DFT results

melt-quenched amorphous Si$_{27.9}$B$_{11.1}$Zr$_{2}$O$_{24.2}$N$_{34.8}$
functional: r2SCAN+rVV10
remark: a learned potential made the glass
average BEC of B: 2.12 e
average BEC of N: -2.24 e
average BEC of O: -1.92 e
average BEC of Si: 3.31 e
average BEC of Zr: 4.49 e

LaY (Pmmn, #59)
functional: r²SCAN
total magnetic moment per atom: 0.00 Bohr magnetons per atom

PdRh$_{2}$Y$_{3}$ (P4/mmm, #123)
functional: r²SCAN
ρλ along the worst axis: 15.0 ×10⁻¹⁶ Ω m²

Cs2MnBr2Cl4 (I4/mmm)
functional: r2SCAN+U+rVV10
total magnetic moment per atom: 0.00 Bohr magnetons per atom

Mg3ZrTi2N6 (C2/m)
functional: r²SCAN
ΔE$_{hull}$: 27 meV/atom
E$_{coh}$: 5.63 eV/atom
crystallographic density D$_{x}$: 4.60 g/cm^3

Al$_{5}$As$_{2}$P$_{2}$Sb (R3m, #160)
functional: HSE
formation energy: -0.56 eV/atom

As$_{2}$GaHf$_{6}$ (P3, #143)
functional: MACE-MPA-0 (machine-learned potential)
formation energy: -0.65 eV/atom

Cr$_{2}$FeMo (Fm$\bar{3}$m, #225)
functional: GGA-PBEsol
remark: not the ground state
B$_{0}$: 247 GPa

ScRh6As4 (P-6m2), neutral As vacancy (6-fold site), 33-atom cell
functional: r²SCAN
mean outward relaxation of the nearest neighbours around the defect: -0.030 Å
maximum host-atom displacement Δr$_{max}$: 0.665 Å

V6IrSi (Pm-3)
functional: r²SCAN
volume per atom: 13.1 Å³/atom

Fe$_{5}$NiO$_{8}$ (R$\bar{3}$m, #166), (10$\bar{1}$1)-oriented surface, half a plane of Fe termination above Fe and 4 O
functional: r²SCAN
surface relaxation Δz of the outer Fe atoms (relative to the slab center, outward positive): -0.27 Å

Rb3SrCe2O6 (C2/m)
functional: r2SCAN+U
total magnetic moment per atom: 0.08 Bohr magnetons per atom

Cl$_{6}$CsRb$_{2}$Ti (Pmmn, #59)
functional: r2SCAN+U+rVV10
total magnetic moment per atom: 0.10 Bohr magnetons per atom

crystalline Zr$_{3}$Mg/amorphous HfSiO$_{4}$, with 7 O/nm² at the interface
functional: r²SCAN
remark: a learned potential made the glass
workfunction of the detached gate metal: 3.447 eV
work of adhesion W$_{ad}$ for rigid separation: 2.027 J/m^2

Cs3AsSe4 (Pnma), (010) surface, ending in Cs over Se, from the bulk band edges
functional: r2SCAN+rVV10
surface ionization potential: 3.88 eV

GeSi$_{3}$ (P$\bar{4}$m2, #115)
functional: GGA-PBEsol
remark: doubtful
orientation-averaged phonon thermal conductivity at room temperature: 65.99 W m-1 K-1
κ$_{L}$ (⊥ c, 300 K): 71.57 W m-1 K-1
c-axis κ$_{lat}$ at room temperature: 54.84 W m-1 K-1
isotopically pure lattice thermal conductivity κ$_{pure}$ at room temperature, averaged over x, y and z: 72.91 W m-1 K-1
measured: Si0.75Ge0.25 (alloy, amorphous): thermal conductivity = 0.76 W/(m K) (film, differential 3-omega), thermal conductivity = 0.76 W/(m K) (298 K, cross-plane, sputtered film)

CaFeSn3 (I4mm)
functional: r²SCAN
bare plasma frequency ω$_{pl}$: 3.52 eV
√⟨v_F²⟩: 4.87 ×10⁵ m/s
ρλ: 22.6 ×10⁻¹⁶ Ω m²
lowest Drude plasma frequency: 3.34 eV
maximum plasma frequency: 3.61 eV
product of bulk resistivity and mean free path (ρ$_{0λ}$) along the optimal axis: 21.7 ×10⁻¹⁶ Ω m²

CaMgP$_{2}$Sr (Cmc2$_{1}$, #36)
functional: r2SCAN+rVV10
Pugh's ratio B/G: 1.47
longitudinal sound velocity: 5.76 km/s
shear-wave speed c$_{s}$: 3.44 km/s
Debye-averaged speed of sound: 3.81 km/s
θ$_{Debye}$: 390 K
minimum phonon thermal conductivity: 0.83 W m-1 K-1

V$_{3}$Zn (Pm$\bar{3}$n, #223), (210)-oriented surface
functional: GGA-PBEsol
surface energy σ: 2.48 J/m^2

zircon-type GdO$_{4}$V
functional: r2SCAN+rVV10
volume per atom: 13.6 Å³/atom
measured: volume = 13.86 Å³/atom (293 K, diffraction)

BaLi$_{2}$Na$_{2}$P$_{2}$ (R$\bar{3}$m, #166)
functional: vdW-DF-cx
remark: doubtful: it includes the strain energy of another functional's geometry
formation energy: -0.73 eV/atom

Hf$_{5}$Rh$_{4}$Zn (P4/mmm, #123)
functional: r²SCAN
unscreened intraband plasma energy: 5.04 eV
lowest bare plasma energy over all polarisations: 3.19 eV
position of the lowest plasmon resonance: 12.55 eV
plasmonic figure of merit −ε′/ε″ at 633 nm: 0.31
percentage of solar radiation absorbed by an opaque slab: 40 %
visible light transmittance of a 10 nm film: 34 %

melt-quenched amorphous Al-Li-Sr-O (cation ratio Al:Li:Sr = 61:20:19)
functional: r²SCAN
remark: a learned potential made the glass
static dielectric constant: 8.877

HfI$_{2}$O (Immm, #71)
functional: r²SCAN
crystallographic density D$_{x}$: 6.10 g/cm^3
formation energy with respect to competing phases: 178 meV/atom
E$_{coh}$: 4.83 eV/atom

CaMn$_{3}$O$_{5}$ (P2$_{1}$/m, #11)
functional: r2SCAN+U
G-modulus: 64.9 GPa
Young's modulus: 168 GPa
lateral contraction ratio ν: 0.29
crystallographic density D$_{x}$: 4.78 g/cm^3
hydrostatic bulk modulus: 132 GPa
universal anisotropy index A^U: 0.32

Ba$_{2}$O$_{5}$Sr$_{3}$ (Immm, #71)
functional: r²SCAN
crystallographic density D$_{x}$: 5.46 g/cm^3
formation energy with respect to competing phases: 22 meV/atom
E$_{coh}$: 5.23 eV/atom

Co$_{2}$NbTe$_{3}$ (P2$_{1}$/m, #11)
functional: r2SCAN+rVV10
absolute value of the spin moment μ$_{S}$ at the Nb site (SOC included): 0.16 μ_B

Rh2Al5 (P63/mmc)
functional: r²SCAN
F$_{vib}$(50 K): 44 meV/atom
F$_{vib}$(100 K): 43 meV/atom
F$_{vib}$(200 K): 31 meV/atom
F$_{vib}$(298 K): 9 meV/atom
F$_{vib}$(600 K): -97 meV/atom
F$_{vib}$(1000 K): -297 meV/atom

LaNiSn (Pnma, #62), Mn as a dilute alloying solute
functional: r²SCAN
remark: it replaces Ni; with a chemical potential of -0.09 eV for the replaced atom
solution energy E$_{sol}$ (elemental solute reference): 0.43 eV

AsS$_{2}$ (P$\bar{1}$, #2), (010)-oriented surface, S termination above S and As, from the bulk band edges
functional: HSE
CBM depth below vacuum: 3.78 eV

Al$_{3}$As$_{4}$Ga (P$\bar{4}$3m, #215)
functional: HSE
calculated E$_{g}$: 1.90 eV
measured: Ga0.25Al0.75As (alloy, F-43m): band gap = 2.0 eV (300 K, indirect, Schottky barrier photoresponse)

Co2MnGe (Fm-3m)
functional: r²SCAN
remark: without LO-TO splitting
highest optical phonon frequency at Γ: 282 cm⁻¹